DFT results

We ran PBEsol+D3(BJ) on orthorhombic GeAsSe (space group Pnna, orthorhombic) (remark: doubtful) and found that its hole mass (harmonic mean over directions) is 2.461 m_e.
When monoclinic BaPdTl (space group C2/m, monoclinic) is calculated with r2SCAN, the formation energy is -0.6 eV per atom.
We ran r2SCAN on orthorhombic PaPd2Ga (space group Pnma, orthorhombic) and found that its density is 11.51 g/cm³, its energy above competing phases is 33 meV/atom, its cohesive energy is 5.01 eV/atom and its states at Fermi level is 0.88 per eV per atom.
We ran PBE on Ni2In-type magnesium silicide and found that its magnetic moment is 0.0 μB per atom.
When M'-LuTaO4 (space group P2/c) is calculated with r2SCAN, the static dielectric constant is 18. In experiments on LuTaO4 (P2/c), the static permittivity is 16.2 (M'-type fergusonite, P2/a, ceramic, 300 K, infrared reflectivity fit).
When cubic PaS (space group Fm-3m, cubic) is calculated with PBEsol, the volume is 20 Å³ per atom.
We ran r2SCAN on rhombohedral YBi(BO3)2 (space group R32, rhombohedral) and found that its volume is 13 Å³ per atom.
When rhombohedral NdAlH6 (space group R-3, rhombohedral) is calculated with r2SCAN, the formation energy is -0.4 eV per atom.
When T2-MgAl2C2 (+0.8% (11-20) biaxial strain) is calculated with PBE+D3(BJ), the volume is 11 Å³ per atom. As measured, unstrained MgAl2C2 (P-3m1) has a volume of 11.49 Å³/atom (298 K, diffraction).
We ran MACE-MPA-0 (machine-learned potential) on TlPb2 (space group P6/mmm) (remark: without LO-TO splitting) and found that its highest zone-center phonon is 77 cm⁻¹.
We ran r2SCAN on cubic ThPtHg2 (space group F-43m, cubic) and found that its density is 15.18 g/cm³, its energy above competing phases is 159 meV/atom, its cohesive energy is 3.68 eV/atom and its states at Fermi level is 0.56 per eV per atom.
When LiSiPS (space group Pnma) is calculated with a learned potential, which relaxed it where DFT didn't, the volume, as a learned potential alone relaxes it is 19.14 Å³ per atom, the formation energy, as a learned potential alone relaxes it is -0.793 eV per atom and the energy above rivals, as a learned potential alone relaxes it is 60 meV per atom.
We ran PBEsol on c-boron arsenide (+1.6% (111) biaxial strain) and found that its lattice constant a is 4.814 Å, its density is 5.106 g/cm³, its mean distance to the nearest neighbour is 2.067 Å, its shortest distance from As to its first shell of neighbours is 2.067 Å, its longest distance from As to its first shell of neighbours is 2.090 Å and its strain normal to the (111) plane is -0.365 %. Measurements on unstrained BAs (zincblende, F-43m) find a = 4.783 Å (single crystal) and a density of 5.22 g/cm³ (300 K).
We ran HSE06 on tetragonal TiSi3S8 (space group P-4, tetragonal) and found that its calculated least direct gap is 2.84 eV.
We ran HSE06@PBE on tetragonal MgZnO2 (space group P4/mmm, tetragonal) (+1.2% (001) biaxial strain) and found that its calculated smallest direct gap is 4.430 eV. Experiment gives MgZnO2 (alloy, P63mc) a band gap of 4.5 eV (film).
When tetragonal BaIrGe2Sb (space group I4mm, tetragonal) is calculated with r2SCAN, the volume is 23 Å³ per atom.
We ran r2SCAN+rVV10 on RbKIn2Se4 (space group P4/mcc) and found that its formation energy is -1.1 eV per atom.
When triclinic ErSc3O6 (space group P-1, triclinic) (without spin polarization) is calculated with r2SCAN, the volume is 12 Å³ per atom.
We ran r2SCAN on CsCoRuAs2 (space group I-4m2) and found that its formation energy is -0.5 eV per atom.
When 10M martensite Ni2MnGa (space group C2/m, monoclinic) is calculated with r2SCAN, the density is 8.40 g/cm³, the energy above competing phases is -36 meV/atom, the cohesive energy is 4.23 eV/atom and the states at Fermi level is 0.33 per eV per atom. In experiments on Ni2MnGa (L21, Fm-3m), the density is 8.09 g/cm³ (powder, X-ray density from cell 5.835 A, X-ray diffraction).
When La2GaSiH3 (space group Amm2) is calculated with r2SCAN, the magnetic moment is 0.0 μB per atom.
When Ir (iridium) is calculated with PET-OMAD-S (machine-learned potential), the volume is 14 Å³ per atom. As measured, it has a volume of 14.15 Å³/atom (diffraction).
When orthorhombic HeCoF3 (space group Cmmm, orthorhombic) is calculated with r2SCAN+U, the formation energy is -1.7 eV per atom.
We ran the Bethe-Salpeter equation (on r2SCAN's bands) on (NO)(ClF2) (space group P21/m) and found that its binding energy of the lowest singlet exciton by the Bethe-Salpeter equation is 1.826 eV, its height of the first bright exciton above the lowest singlet is 185 meV, its total oscillator strength of the first bright exciton is 2.73 per nm³, its best-polarised oscillator strength of the first bright exciton is 8.2 per nm³ and its splitting between the lowest singlet and triplet excitons is 262.6 meV.